Calculations on Ti2Ru3Ge (titanium ruthenium germanide) [Cmmm] with r²SCAN yield a heat of formation of -0.73 eV atom⁻¹. Calculations on Ir3Sn7 [Im-3m] with MS2 (remark: doubtful: it includes the strain energy of another functional's geometry) yield a heat of formation of -0.34 eV atom⁻¹. Calculations on Li4Fe2WTeO12 [P1] with r2SCAN+U yield a heat of formation of -1.77 eV atom⁻¹. With r2SCAN+rVV10, we obtain for CaLaAsSe [R3m] a heat of formation of -2.02 eV atom⁻¹. Calculations on intermetallic TaRhNi2 [P4/mmm] with SCAN (remark: doubtful: it includes the strain energy of another functional's geometry) yield a heat of formation of -0.45 eV atom⁻¹. Calculations on VPtAl2 [P4/mmm] with vdW-DF2 yield a heat of formation of -0.59 eV atom⁻¹. With r2SCAN+rVV10, we obtain for Cs3Tb2Br9 (cesium terbium bromide) [R-3c] a heat of formation of -2.17 eV atom⁻¹. Calculations on LaCeAg2O2Te2 [P4mm] with r²SCAN yield a heat of formation of -2.08 eV atom⁻¹. With r2SCAN+U, we obtain for Ca2CoFeO6 (calcium cobalt iron oxide) [P-1] a heat of formation of -2.05 eV atom⁻¹. Calculations on Cs2Pd3 [R-3m] with r²SCAN yield a heat of formation of 0.11 eV atom⁻¹. Calculations on intermetallic VRh4Pt [Cmmm] with r²SCAN yield a heat of formation of -0.33 eV atom⁻¹. With r2SCAN+U, we obtain for BaEr2NiO5 (barium erbium nickel oxide) [Immm] a heat of formation of -3.18 eV atom⁻¹. Calculations on SiBr3At [Pmn21] with rev-vdW-DF2 yield a heat of formation of -0.85 eV atom⁻¹. With HSE06, we obtain for Al3GaSb2Bi2 [Fmm2] a heat of formation of -0.15 eV atom⁻¹. Calculations on Y4GeSe3 [Cmmm] with r²SCAN yield a heat of formation of -1.88 eV atom⁻¹. With r²SCAN, we obtain for intermetallic Ca2Ni3 [Immm] a heat of formation of -0.10 eV atom⁻¹. With r²SCAN, we obtain for Ag3Zn2TaO6 [C2/m] a heat of formation of -1.50 eV atom⁻¹. Calculations on Y3Zn2Ga4 [C2/m] with r²SCAN yield a heat of formation of -0.69 eV atom⁻¹. Calculations on intermetallic Hf2NbPt [P4/mmm] with r²SCAN yield a heat of formation of -0.58 eV atom⁻¹. Calculations on La4MnOS6 [P63mc] with r²SCAN yield a heat of formation of -2.47 eV atom⁻¹. Calculations on NaCuIn2Se4 (sodium copper indium selenide) [I-4] with r2SCAN+rVV10 yield a heat of formation of -0.72 eV atom⁻¹. With vdW-DF3-opt2, we obtain for M'-YTaO4 [P2/c] a heat of formation of -3.50 eV atom⁻¹. Measurements on it find a formation enthalpy of -2067 kJ/mol (M' monoclinic, powder, 298 K, oxide melt solution calorimetry with literature oxide enthalpies). With r²SCAN, we obtain for Au6InSb [I4/mmm] a heat of formation of -0.03 eV atom⁻¹. Calculations on MnGe3I8 [R-3m] with r2SCAN+U+rVV10 yield a heat of formation of -0.44 eV atom⁻¹.